Simulation summary

DFT-r2SCAN run on lacunar spinel GaMo4S8 (space group No. 216) finished: volume = 18.0 Å³/atom; vs experiment: volume 17.77 Å³/atom (diffraction)
DFT-r2SCAN run on YbAl3CmO7 (space group Cmm2) finished: volume = 12.8 Å³/atom
DFT-r2SCAN run on Sr2CuNiCoFeN4 (space group No. 2) finished: volume = 13.6 Å³/atom
DFT-HSE06 run on B7NP6 (space group I-4m2) finished: volume = 10.7 Å³/atom
DFT-PBE run on wolframite NiWO4 finished: volume = 10.9 Å³/atom; vs experiment: volume 10.65 Å³/atom (diffraction)
DFT-r2SCAN run on TiIr2Sn (space group I4/mmm) finished: volume = 15.7 Å³/atom
DFT-PBEsol run on Zn2Cu (space group No. 129) finished: volume = 12.9 Å³/atom
SevenNet-0 (machine-learned potential) run on BaCaRu3O10 (space group No. 8) finished: volume = 14.1 Å³/atom
mBEEF run on orthorhombic InVO4, 5 GPa finished: volume = 13.0 Å³/atom; vs experiment: InVO4 (Cmcm) at ambient pressure: volume 13.53 Å³/atom (diffraction)
HSE06+D3 run on C6H11NO2 (space group No. 33) finished: volume = 7.7 Å³/atom
DFT-r2SCAN run on LiGeTa2O6 (space group No. 160) finished: volume = 12.8 Å³/atom
r2SCAN+rVV10 run on K2C6O4Br2·2H2O (space group No. 14) finished: volume = 12.9 Å³/atom; vs experiment: volume 13.57 Å³/atom (293 K, diffraction)
DFT-r2SCAN run on Li2EuGeO4 (space group No. 121) finished: volume = 11.7 Å³/atom
DFT-r2SCAN run on Sr4Mg2BiP3 (space group No. 8) finished: volume = 29.1 Å³/atom
DFT-PBEsol run on Cu4Ag3Sn3 (space group No. 156), biaxially strained by -3% in the (0001) plane finished: volume = 17.9 Å³/atom
rev-vdW-DF2 run on HfZr2Se3Te3 (space group No. 156), 4.5 GPa finished: volume = 25.2 Å³/atom